1. Bi3OsO7 (space group P21): r2SCAN maximum sphere-projected spin moment 1.15 Bohr magnetons, energy change from the most favourable altermagnetic order to the most favourable competing order -15 meV per magnetic atom
2. MAX-phase Zr2InN(0001) on cubic LaPt2(111): r²SCAN+rVV10 work of separation W_sep 3.48 J m⁻², shortest interatomic distance across the interface 2.79 Å, ΔΦ (Zr2InN relative to LaPt2) 0.711 eV
3. K2BaMo2O8 (space group R-3m): CHGNet 0.3.0 (machine-learned potential) volume per atom 18.2 Å^3/atom
4. tetragonal SiS2 (space group I-42d): r2SCAN volume per atom 22.3 Å^3/atom [experiment: volume 21.34 Å³/atom (diffraction)]
5. CuCrZrS4 (space group Imma), (011) surface, ending in half a plane of Cr over Cu: r2SCAN direction-averaged surface stress (tensile positive) -0.5 N/m
6. Ca2LaZn2 (space group P4/mbm): r2SCAN real part of the dielectric function at 633 nm -9.0, dielectric loss factor ε″ at 633 nm wavelength 15
7. YMoN3 (space group C2/c), (001) surface, 11.5 Å film: HISS+SOC calculated minimum vertical band gap 2.886 eV
8. Zr2MnIr2CuAl2 (space group Fmm2), (100) plane strained biaxially by +2.25%, remaining dimensions unchanged: MS-PBEl D(E) averaged from about 0.4 eV below to about 0.4 eV above E_F 0.379 states/eV per atom
9. BaCa2(CO3)2F2 (space group Cmcm): r2SCAN electron effective mass along b 1.1 m0, electron effective mass along c 1.3 m0, electron effective mass m_e* along the a direction 12 m0
10. TaRhPt (space group Imm2): PBEsol frequency of the lowest Γ-point optical mode (negative values denote imaginary frequencies) 106.2 cm^-1, λ_e-ph 0.499, electronic mean free path at T = 300 K 6.245 nm
11. SrEuAl3O7 (space group Cmm2): r2SCAN Eu 5d orbital occupancy per atom 1.1, occupied Eu 5d band center relative to the valence band maximum -2.35 eV, Eu 4f orbital occupancy per atom 6.2, occupied Eu 4f band center relative to the valence band maximum -0.75 eV, Al 3p orbital occupancy per atom 0.7, occupied Al 3p band center relative to the valence band maximum -3.02 eV
12. Ti2GaGe (space group P21/m): r2SCAN magnitude of C_Q(Ge) 15.8 MHz, max. NQR freq. (Ge) 2.52 MHz
13. TiSn3S6Te2 (space group P3m1), under uniaxial strain of -4.5% in the [11-20] direction: rVV10 volume per atom 24.6 Å^3/atom
14. Ba3Mn2S6 (space group I4/mmm): r²SCAN+rVV10 average vibrational frequency of the barium atoms 85 cm^-1, average vibrational frequency of the manganese atoms 182 cm^-1, average vibrational frequency of the sulfur atoms 191 cm^-1
15. Cu2BeSiS4 (space group I-42m), P replacing Si (PSi): r²SCAN with HSE06 band edges number of unpaired electrons in the +1 charge state 0.00, number of unpaired electrons in the 0 charge state 1, number of unpaired electrons in the -1 charge state 0.00, number of unpaired electrons in the -2 charge state 1
16. Li2ZrI6 (space group R-3): r²SCAN + SOC energy separation of the spin-split valence bands 0.00 meV, coefficient α of the SOC-induced valence-band spin splitting 0.00 eV Å, magnitude of the conduction-band spin splitting 0.00 meV, spin-splitting coefficient α for conduction electrons 0.00 eV Å
17. GaCl4 (space group C2/m): r²SCAN+rVV10 volume per atom 27.9 Å^3/atom
18. Ag3CuPd3O8 (space group C2/m): r2SCAN atomization energy per atom 3.58 eV/atom, mass per unit volume 6.74 g/cm^3
19. dibarium trisilicate (space group P21): HSE06 electronic part of the relative permittivity (ε_el) 2.61, optical refractive index 1.61, optical birefringence 0.024, sub-bandgap reflectance 0.055, electronic polarizability 17.0 Å³ per formula unit [experiment: Ba2Si3O8 (P21/c): refractive index 1.625 (powder, at 589 nm, middle principal value, immersion)]
20. Hf0.9Y0.1O1.19N0.51/4H-SiC stack: r²SCAN with hybrid band edges (remark: a learned potential made the glass; this method failed a lab check: barrier for electrons) electron tunneling barrier 0.08 eV
21. cesium scandium molybdate (space group P-3m1): r2SCAN mean Bader effective charge Q_B of Cs 0.91 e, mean Bader effective charge Q_B of Sc 2.20 e, mean Bader effective charge Q_B of Mo 2.73 e, mean Bader effective charge Q_B of O -1.07 e
22. TaIr (space group P4/mmm): PBEsol D(E) averaged from about 0.4 eV below to about 0.4 eV above E_F 0.741 states/eV per atom
23. SrScInSnO6 (space group R3): SOGGA (remark: doubtful) directional harmonic mean hole mass ⟨1/m_h*⟩⁻¹ 3.710 m0
24. In2Al2NSb3 (space group P3m1): PBEsol bulk modulus 55 GPa